Simulation summary

| formula | symmetry | system | functional | result | experimental value |
|---|---|---|---|---|---|
| F6 Li1 Na1 Ru1 | No. 15 | - | DFT-r2SCAN | sodium electric field gradient (V_zz) 0.44 ×10²¹ V/m²; η_Q(Na) 0.37; magnitude of C_Q(Na) 1.11 MHz; highest Na NQR frequency 0.566 MHz; lithium electric field gradient (V_zz) -0.052 ×10²¹ V/m²; η_Q(Li) 0.33 | - |
| Pt12AuSb3 | P4/mmm | - | DFT-r2SCAN | average Bader volume of Pt 16.9 Å3; average Bader volume of Au 16.1 Å3; average Bader volume of Sb 15.0 Å3 | - |
| Ag1 F6 Ni1 Rb2 | No. 225 | (110) surface plane, d_slab = 5.9 Å | DFT-r2SCAN | CBM depth below vacuum 5.34 eV | - |
| defect chalcopyrite CdAl2Se4 | No. 82 | - | DFT-HSE06 | calculated smallest direct band-gap energy E_g,dir 3.13 eV; calculated band gap in the presence of spin-orbit coupling 2.99 eV; calculated minimum vertical band gap in the presence of SOC 2.99 eV | band gap = 3.07 eV (single crystal, 85 K, transmittance and reflectance), optical gap = 2.95 eV (assuming a direct transition, at room temperature, by optical transmittance and reflectance, on a single crystal) |
| Cl3 Co1 Cu1 | No. 12 | - | r2SCAN+U+rVV10 | total magnetic moment per atom 0.00 μB per atom | - |
| F4 K2 Pd1 | No. 12 | - | DFT-r2SCAN | vibrational frequency with the highest IR intensity 500 cm-1; integrated intensity of the strongest infrared absorption band 337 km/mol; sum of infrared (IR) band intensities 1031 km/mol; maximum polar-mode LO frequency ω_LO 565 cm-1 | - |
| Ac2 Li1 O6 W1 | No. 14 | - | r2SCAN+U | occupation n_2p per O atom 4.8; centroid of the occupied O 2p PDOS (E_VBM = 0) -4.10 eV | - |
| N3 Sr1 W1 | No. 1 | p-type conduction | HSE06+SOC | highest power factor normalised by the relaxation time at 300 K 18 ×10¹⁰ W/(m K² s); highest power factor normalised by the relaxation time at 600 K 27 ×10¹⁰ W/(m K² s); highest power factor normalised by the relaxation time at 900 K 27 ×10¹⁰ W/(m K² s) | - |
| Ca2 Mg1 N1 Sb1 | No. 123 | p-type conduction | HSE06+SOC | highest power factor normalised by the relaxation time at 300 K 4.4 ×10¹⁰ W/(m K² s); highest power factor normalised by the relaxation time at 600 K 9.0 ×10¹⁰ W/(m K² s); highest power factor normalised by the relaxation time at 900 K 15 ×10¹⁰ W/(m K² s) | - |
| Au1 Y3 | No. 62 | - | DFT-r2SCAN | DOS at the Fermi level (SOC included) 0.93 per eV per atom | - |
| As2 Pt1 Si3 | No. 1 | - | DFT-r2SCAN | second-order elastic constant C11 178 GPa; second-order elastic constant C12 70.8 GPa; second-order elastic constant C13 89.9 GPa; second-order elastic constant C22 243 GPa; second-order elastic constant C23 55.8 GPa; second-order elastic constant C33 202 GPa | - |
| Cl6 Pt1 S2 | No. 2 | pressurized to 4 GPa | HSE06+D3(BJ) | lowest ω_opt(Γ) (< 0 if imaginary) 73.44 cm-1 | - |
| Al2 Mg1 Rh3 | No. 123 | - | DFT-r2SCAN | reflectivity for light of wavelength 450 nm 50 %; reflectivity for light of wavelength 550 nm 52 %; reflectivity for light of wavelength 633 nm 53 %; reflectivity for light of wavelength 650 nm 54 % | - |
| Cr3 Mg3 O8 | No. 166 | - | r2SCAN+U | volume dependence of the magnetic moment, ∂ln m/∂ln V 0.25; modulus of hydrostatic compression 178 GPa | - |
| Al1 Pt5 Sc6 | No. 10 | - | DFT-r2SCAN | ε_1 at 633 nm -4.7; Im(ε) at 633 nm 9.9 | - |
| BiScTe3 | P21/m | - | r2SCAN+rVV10 | total magnetic moment per atom 0.00 μB per atom | - |
| Cd4 S5 Zn1 | No. 160 | S_Zn defect | r2SCAN with HSE06 band edges | (1+/2+) CTL above the VBM 0.04 eV; (1+/2+) CTL below the CBM 2.15 eV; (0/1+) CTL above the VBM 0.65 eV; (0/1+) CTL below the CBM 1.55 eV; (1−/0) CTL above the VBM 1.81 eV; (1−/0) CTL below the CBM 0.39 eV | - |
| Ga2 In1 La2 | No. 127 | - | DFT-r2SCAN | La-5d N(E_F) per eV per La atom 0.82; La-4f N(E_F) per eV per La atom 0.084; In-5s N(E_F) per eV per In atom 0.043; In-5p N(E_F) per eV per In atom 0.20; Ga-4s N(E_F) per eV per Ga atom 0.042; Ga-4p N(E_F) per eV per Ga atom 0.59 | - |
| Pt9 Rh1 Zr2 | No. 123 | - | DFT-r2SCAN | average Zr Bader charge 1.95 e; average Rh Bader charge 0.27 e; average Pt Bader charge -0.46 e | - |
| Ag3 S1 Se3 Ta1 | No. 160 | at a temperature of 300 K | r2SCAN+rVV10 | median mean free path Λ of thermal energy carriers 55 nm; median speed of heat-carrying phonons 1.5 km/s; median phonon lifetime (heat-carrying modes) 33 ps | - |
| RuRh3 | Pm-3m | - | DFT-r2SCAN | bulk modulus K 297 GPa | - |
| O3 Pb1 Ti1 | No. 167 | - | DFT-r2SCAN | electron effective mass m_n* (density of states) 6.3 m₀; electron effective density of states (Nc) at 300 K 3.9e+20 cm^-3; energy separation between the two lowest conduction bands 0.00 eV; effective mass of holes 0.53 m₀; DOS effective mass m*_DOS (holes) 1.2 m₀; VB effective density of states at 300 K 3.3e+19 cm^-3 | - |
| Co6 Si4 Zr1 | No. 187 | - | DFT-r2SCAN | DOS(E_F) 0.44 per eV per atom | - |
| As4 Cd2 Ge1 | No. 62 | electrons as charge carriers | HSE06+SOC | thermoelectric power at 900 K and a carrier density of 1e+18 cm⁻³ -410 μV/K; thermoelectric power at 900 K and a carrier density of 1e+19 cm⁻³ -365 μV/K; thermoelectric power at 900 K and a carrier density of 1e+20 cm⁻³ -199 μV/K; thermoelectric power at 900 K and a carrier density of 1e+21 cm⁻³ -56 μV/K | - |
| Ag2 F7 Zr1 | No. 15 | - | DFT-r2SCAN | Curie–Weiss temperature 292 K | - |
| Ge1 Hf2 O8 Si1 | No. 82 | +1.5% biaxial strain in (001), no Poisson relaxation | HSE06@PBE | calculated band gap E_g 6.35 eV | - |
| Mo1 Se6 Te2 W3 | No. 187 | p-type conduction | HSE06+SOC | thermoelectric power at 900 K and a carrier density of 1e+18 cm⁻³ 367 μV/K; thermoelectric power at 900 K and a carrier density of 1e+19 cm⁻³ 466 μV/K; thermoelectric power at 900 K and a carrier density of 1e+20 cm⁻³ 274 μV/K; thermoelectric power at 900 K and a carrier density of 1e+21 cm⁻³ 103 μV/K | - |
| MgWB4 | P6/mmm | - | DFT-r2SCAN | bare Drude plasma energy 5.18 eV; minimum unscreened plasma energy over polarizations 3.32 eV; plasmonic quality factor −ε_1/ε_2 at 633 nm 0.32; solar energy absorption of an opaque layer 42 %; luminous transmittance of a 10 nm thick film 35 %; spectral width of the hyperbolic regime 0.00 eV | - |
| Be8Ge8BiAs3P12 | C2 | - | r2SCANh | total magnetic moment per atom 0.00 μB per atom | - |
| BaLaSn3 | Cmcm | - | DFT-r2SCAN | ε_2 at 0.5 eV excluding the intraband (Drude) term 29; ε_2 at 0.75 eV excluding the intraband (Drude) term 32; ε_2 at 1 eV excluding the intraband (Drude) term 25; ε_2 at 1.25 eV excluding the intraband (Drude) term 21; ε_2 at 1.5 eV excluding the intraband (Drude) term 16; ε_2 at 2 eV excluding the intraband (Drude) term 15 | - |
| Ag2 Cr2 S6 Sn1 | No. 12 | at a temperature of 600 K | DFT-r2SCAN | frequency at 50% cumulative lattice thermal conductivity for 100 nm grains 74 cm-1; frequency at 90% cumulative lattice thermal conductivity for 100 nm grains 167 cm-1 | - |
| 1T-TiSeS | P3m1 | - | r2SCAN+rVV10 | DOS(E_F) 0.11 per eV per atom | - |